At the DFT (r2SCAN) level, Y6Ni2Pt (No. 71) shows a bare intraband plasma frequency ħω_p of 1.63 eV, a minimum unscreened ħω_p over polarizations of 1.30 eV, an energy of the lowest plasmon mode of 12.07 eV, a LSPR quality factor −ε′/ε″ (λ = 633 nm) of 0.11, a percentage of solar radiation absorbed by an opaque slab of 43 % and a T_vis of a 10 nm film of 25 %.
According to DFT (r2SCAN), Na2Np2HfS6 (No. 12) has a distance to the convex hull of 43 meV per atom, an E_coh of 5.07 eV/atom, a mass density of 5.43 g/cc and a formation energy per atom including spin-orbit coupling of -1.845 eV/atom.
At the r2SCAN with HSE06 band edges level, substitutional N on the O site in MgCdO2 (No. 166) (in the growth that favours it most) shows a ΔH_f (E_F = E_VBM + E_g/2) of 3.69 eV.
At the r2SCAN+rVV10 level, C10H17ON (No. 1) shows an EFG tensor eigenvalue V_zz for O of -16.5 ×10²¹ V/m², an EFG asymmetry parameter η at the O site of 0.93, an O quadrupolar coupling magnitude of 10.2 MHz, a highest-frequency O NQR line of 2.73 MHz, an EFG tensor eigenvalue V_zz for N of -7.21 ×10²¹ V/m² and an EFG asymmetry parameter η at the N site of 0.03.
At the SevenNet-0 (machine-learned potential) level, KBaGaO3 (No. 12) shows a cell volume per atom of 20 Å3/atom.
At the DFT (r2SCAN) level, ScFe4B4 (No. 86) shows an electronic density of states at the Fermi level N(E_F) of 0.38 per eV per atom.
According to r2SCAN+rVV10 with HSE06 band edges, the SrCl2(111)/cubic ZrO2(111) interface has a valence-band offset (SrCl2 minus ZrO2) of -0.121 eV and a conduction-band offset (SrCl2 minus ZrO2) of 1.53 eV.
According to DFT (r2SCAN), KCa7Si3O12F3 (No. 159) has an ab-plane effective electron mass of 0.66 m_e and an electron effective mass m_e* along the c direction of 0.53 m_e.
According to r2SCAN's bands fitted to HSE06's (with spin-orbit coupling), BaSe2 (No. 15) (temperature: 600, bands: hse06, doping: 19) has a bandgap of the input band structure (HSE06 with spin-orbit coupling, negative if the bands overlap) of 1.58 eV.
According to DFT (r2SCAN), YIrSi (No. 129) has a mean interband ε″ (800–2500 nm) of 26.
According to DFT (PBEsol), SrZn2P2 (P-3m1) (at 3 GPa) has a ΔV/V of -3.794 %.
At the DFT (r2SCAN) level, K4Sc3US8 (No. 166) shows a Sc 3d PDOS at E_F (states/eV/Sc atom) of 0.14, a U 6d PDOS at E_F (states/eV/U atom) of 0.096, a U 5f PDOS at E_F (states/eV/U atom) of 0.58 and a S 3p PDOS at E_F (states/eV/S atom) of 0.018.
According to r2SCAN+U, NiCr2V3(PO4)6 (P1) has a stiffness coefficient c24 of -8.0 GPa, a stiffness coefficient c25 of -4.2 GPa, a stiffness coefficient c26 of -11.3 GPa, a stiffness coefficient c34 of -8.1 GPa, a stiffness coefficient c35 of -11.4 GPa and a stiffness coefficient c36 of -6.4 GPa.
According to DFT (r2SCAN), Zr2V4Zn3C3 (No. 15) has an EFG tensor eigenvalue V_zz for Zr of 4.72 ×10²¹ V/m², an EFG asymmetry parameter η at the Zr site of 0.42, a Zr quadrupolar coupling magnitude of 20.1 MHz and a highest-frequency Zr NQR line of 5.83 MHz.
According to HSE06+SOC, hole-type charge carriers in Cu2InGaS4 (No. 121) has a (S²σ/τ)_max at T = 300 K of 16 ×10¹⁰ W/(m K² s), a (S²σ/τ)_max at T = 600 K of 45 ×10¹⁰ W/(m K² s) and a (S²σ/τ)_max at T = 900 K of 78 ×10¹⁰ W/(m K² s).
According to r2SCAN+U shifted to the HSE06 gap, Fe(SeO3)2 (No. 14) has a static index of refraction (electronic only) of 2.51, an ε_inf of 6.31, an index of refraction n for 589 nm light of 2.30, a double refraction at long wavelengths of 0.287, a birefringence at 589 nm of 1.129 and a photon energy hν at the 1 per micron onset of direct absorption of 1.38 eV.
According to DFT (r2SCAN), CdGe4As2 (No. 141) has a mass density of 5.38 g/cc, a ΔE vs. competing phases of 42 meV per atom, an E_coh of 3.23 eV/atom and an electronic density of states at the Fermi level N(E_F) of 0.08 per eV per atom.
According to r2SCAN+rVV10, chalcopyrite AgGaSe2 (at 300 K) has a median mean free path (MFP) of heat-conducting phonons of 4.1 nm, a median group speed of heat-conducting phonon modes of 1.3 km/s and a median phonon lifetime (heat-carrying modes) of 3.4 ps.
According to r2SCAN+rVV10, Rb2CaGeBr6 (Fm-3m) has an average Rb Bader charge of 0.89 e, an average Ca Bader charge of 1.53 e, an average Ge Bader charge of 1.06 e and an average Br Bader charge of -0.73 e.
At the r2SCAN+rVV10 level, RuTa3S8 (Imm2) shows an average Ru Bader charge of 0.63 e, an average Ta Bader charge of 1.88 e and an average S Bader charge of -0.78 e.
According to DFT (r2SCAN), CaPd8Zn4 (No. 139) has a mean interband ε″ (800–2500 nm) of 33.
At the r2SCAN+rVV10 level, Rb2FeGaSe4 (No. 70) shows a distance to the convex hull of 68 meV per atom, an E_coh of 3.53 eV/atom and a mass density of 4.19 g/cc.
At the r2SCAN with HSE06 band edges level, substitutional Sb on the Sn site in CaSnF6 (No. 148) (in the growth that favours it most) shows a ΔE_f(q = +1) with the Fermi energy at the VBM of -4.68 eV and a ΔE_f(q = -1) with the Fermi energy at the VBM of 6.98 eV.
According to r2SCAN shifted to the HSE06 gap, Ba2Zn2O2TeSe (P3m1) has a calculated energy difference ΔE (absorption onset minus band gap) of 1.08 eV, a photon energy hν at the 10 per micron onset of direct absorption of 3.35 eV, an absorption coefficient at 589 nm from direct transitions of 0.082 per μm and a maximum theoretical PV efficiency for a 0.5-micrometer-thick absorber (direct absorption only) of 4.3 %.
Experimentally, Y5Bi3 (Pnma) has a volume of 28.87 Å³/atom (diffraction). At the r2SCAN+rVV10 level, Y5Bi3 (P63/mcm) shows a cell volume per atom of 29 Å3/atom.
According to DFT (PBEsol), MgZnO2 (P-6m2) (at 4.5 GPa) has a cell volume per atom of 11 Å3/atom.
At the r2SCAN+U level, Cu6CoO8 (No. 225) shows a bare intraband plasma frequency ħω_p of 1.77 eV, a percentage of solar radiation absorbed by an opaque slab of 76 %, a T_vis of a 10 nm film of 69 % and a mean interband ε″ (800–2500 nm) of 6.3.
According to HSE06+SOC, electrons in K2Cd(N3)4 (C2/m) has a (S²σ/τ)_max at T = 300 K of 8.8 ×10¹⁰ W/(m K² s), a (S²σ/τ)_max at T = 600 K of 12 ×10¹⁰ W/(m K² s) and a (S²σ/τ)_max at T = 900 K of 14 ×10¹⁰ W/(m K² s).
At the r2SCAN+rVV10 level, Y6InAs2Se3 (No. 12) shows an interband contribution to ε_2 at 0.5 eV of 25, an interband contribution to ε_2 at 0.75 eV of 15, an interband contribution to ε_2 at 1 eV of 14, an interband contribution to ε_2 at 1.25 eV of 13, an interband contribution to ε_2 at 1.5 eV of 9.9 and an interband contribution to ε_2 at 2 eV of 6.8.
At the DFT (r2SCAN) level, Y2Pd3Ge2 (C2/m) shows an electronic density of states at the Fermi level N(E_F) of 0.46 per eV per atom.
According to GFN1-xTB (tight binding), Zr2Ti2SeS7 (Cm) (remark: doubtful: the gap is so narrow that the bands may be inverted) has a hole eff. mass (directional harmonic avg.) of 1.090 m_e.
At the r2SCAN+rVV10 level, C6H6CdN4 (P-1) shows a stiffness coefficient c11 of 15.0 GPa, a stiffness coefficient c12 of 8.6 GPa, a stiffness coefficient c13 of 7.5 GPa, a stiffness coefficient c22 of 20.1 GPa, a stiffness coefficient c23 of 10.3 GPa and a stiffness coefficient c33 of 24.3 GPa.